Formula & Symmetry & Case & Functional & Remark & Result & measured \\
\hline
Pt2PdMgO6 & Cmmm, No. 65 & palladium on the platinum site (PdPt) & hybrid DFT (HSE06) & further charges may be stable & transition level above valence band (0/-1) 1.28 eV; transition level below conduction band (0/-1) 0.89 eV & - \\
BaYbCdSbP & Cmc21 & - & r2SCAN+rVV10 & - & plasma frequency 0.60 eV; rms Fermi velocity 1.80 ×10⁵ m/s; resistivity times mean free path 365 ×10⁻¹⁶ Ω m²; lowest plasma frequency 0.33 eV; highest plasma frequency 0.90 eV; resistivity times mean free path along best axis 189 ×10⁻¹⁶ Ω m² & - \\
CoFe3Ta2 & P63/mmc, No. 194 & - & DFT (r2SCAN) & - & bulk modulus 192 GPa & - \\
Sn3GeO8 & Immm & Ge 3d core level, reference: germanium, in space group 227 & DFT (r2SCAN) & - & binding energy from the valence band top 29.46 eV; binding energy shift 0.10 eV; initial state part of the shift -0.82 eV; screening part of the shift 0.92 eV & - \\
wolframite-type TaGaO4 & P2/c, No. 13 & rhodium substituting for gallium (RhGa), 1 in 4 & CAM-B3LYP & - & calculated widest gap near the Fermi level 6.819 eV; calculated gap between filled and empty levels 6.819 eV & undoped TaGaO4 (P2/c): band gap = 4.61 eV (powder, diffuse reflectance) \\
CsSrMn2I8 & P-3 & - & r2SCAN+U+rVV10 & - & mean Bader basin volume (Cs) 44.4 Å³; mean Bader basin volume (Sr) 20.4 Å³; mean Bader basin volume (Mn) 16.0 Å³; mean Bader basin volume (I) 52.7 Å³ & - \\
Be2TeSe & I-42d & - & DFT (r2SCAN) & - & density 4.71 g/cm³; energy above competing phases 28 meV/atom; cohesive energy 3.77 eV/atom & - \\
Sr7Cu4Tc6O21 & C2/m & - & r2SCAN+U & - & largest atomic moment 1.48 μB; magnetisation 0.00 T; lead of parallel spins over the best other order -419 meV per magnetic atom & - \\
SnNiZr4 & I422, No. 97 & - & DFT (PBEsol) & - & lowest optical phonon at the zone centre (negative if imaginary) 21.06 cm⁻¹; resistivity from phonons at 300 K (in the basal plane) 220.8 μΩ cm; resistivity from phonons at 300 K (along c) 78.71 μΩ cm; electron-phonon coupling constant λ 0.907; electrons' mean free path at 300 K 1.586 nm & - \\
Ag(110) (Fm-3m)/CsCl(110) (Pm-3m) Schottky contact & - & - & r2SCAN+rVV10 with HSE06 band edges & this method failed a lab check: a barrier's change between two metals on one substrate & electron barrier 2.80 eV; hole barrier 3.79 eV & - \\
Ti3Tl on amorphous Al2O3 & - & - & DFT (r2SCAN) & a learned potential made the glass; this method failed a lab check: effective work function on HfO₂ & effective work function 3.884 eV & - \\
Zn3MgSe4 & P-43m, No. 215 & - & hybrid DFT (HSE06) & - & lattice thermal conductivity in its best direction at 300 K by the Boltzmann equation in HSE06 13.05 W/(m K) & - \\
Hf3TaN2 & Cmcm & - & DFT (r2SCAN) & - & volume 14.8 Å³/atom & - \\
Cr3MgY4O12 & P-1, No. 2 & - & r2SCAN+U & - & electron density of states mass 2.9 m_e; effective density of conduction states at 300 K 1.2e+20 per cm³; distance to the next conduction band of its spin 2.61 eV; distance to the conduction bottom of the other spin 1.57 eV; hole mass 6.9 m_e; hole density of states mass 4.6 m_e & - \\
BeCsP & C2/m, No. 12 & - & hybrid DFT (HSE06) & - & calculated band gap 2.48 eV & - \\
K3ScZr2S6 & C2/m & - & DFT (r2SCAN) & - & electrons per atom (filled shells, K 3p) 6.0; band centre from the Fermi level (filled shells, K 3p) -15.52 eV; electrons per atom (filled shells, Sc 3d) 1.7; electrons per atom (filled shells, Zr 4d) 2.8; electrons per atom (filled shells, S 3p) 4.9; band centre from the Fermi level (filled shells, S 3p) -4.35 eV & - \\